Simulation summary

PBE+D3(BJ) gives Al4 P3 Sb1 (P-43m) a formation energy of -0.42 eV per atom.
r2SCANh gives K1 N1 O1 (C2/m) a magnetic moment of 0.00 μB per atom.
phonons alone in PBEsol, at 300 K predicts that CrB-type YSi (Cmcm) has a mean free path of electrons at 300 K of 8.3 nm.
DFT (r2SCAN) predicts that ZrSiC2 (P63mc) (-1.5% uniaxial strain along [0001]) has a lattice constant a of 3.320 Å, a lattice constant c of 11.08 Å, a density of 4.500 g/cm³, a mean distance to the nearest neighbour of 1.965 Å, a shortest distance from C to its first shell of neighbours of 1.875 Å and a longest distance from C to its first shell of neighbours of 2.113 Å.
DFT (PBEsol) gives PrScO3 (Pnma) an energy to lift an f electron into the empty bands, in the Hubbard-I limit of 5.5 eV.
DFT (PBE) gives F6 In1 Sc1 (P-31c) a formation energy of -3.21 eV per atom.
hybrid DFT (HSE06) gives H1 I1 O4 Zn1 (Cc) a calculated band gap of 4.99 eV.
DFT (PBEsol) predicts that SrSn2Sb2 (P-3m1) has a Drude plasma energy (mean over directions) of 3.149 eV, a Drude plasma energy (in the basal plane) of 3.679 eV, a Drude plasma energy (along c) of 1.640 eV, a resistivity times mean free path, ρλ (mean over directions) of 23.54 10⁻¹⁶ Ω m², a resistivity times mean free path, ρλ (in the basal plane) of 17.82 10⁻¹⁶ Ω m² and a resistivity times mean free path, ρλ (along c) of 65.67 10⁻¹⁶ Ω m².
DFT-LDA predicts that Ca1 Ge2 Ni2 (I4/mmm) has a density of states within about 0.2 eV of the Fermi level of 0.597 states/eV per atom.
DFT (PBE) predicts that F6 Mn1 V1 (R-3) has a calculated least direct gap of 0.23 eV.
DFT (PBE) gives Rb2BrF (P4/mmm) a volume of 35.5 Å³ per atom.
DFT (r2SCAN) predicts that La2 O3 S2 V2 (I4/mmm) has a largest atomic moment of 1.90 μB, a magnetisation of 0.00 T and a lead of parallel spins over the best other order of -393 meV per magnetic atom.
isotropic Eliashberg theory in PBEsol gives Ag1 Se2 (Pa-3) a superconducting temperature by isotropic Eliashberg theory of 2.5 K.
hybrid DFT (HSE06) gives Bi1 Ca1 O3 (R3) a calculated band gap of 1.76 eV.
When ZnTe (F-43m) is measured, the volume is 28.22 Å³/atom (diffraction). PET-OMAD-S+D3(BJ) (machine-learned potential) gives ZnTe (F-43m) a volume of 27.0 Å³ per atom.
hybrid DFT (HSE06) gives Ba1 H4 K1 Li1 (I4mm) a calculated least direct gap of 4.41 eV.